Values from experiment

composition	unit cell volume (lab-measured) [Å³]
Sr2GaSbO6 (B-site ordered tetragonal double perovskite, I4/m, 20 atoms per cell, 300 K, laboratory powder XRD)	242.5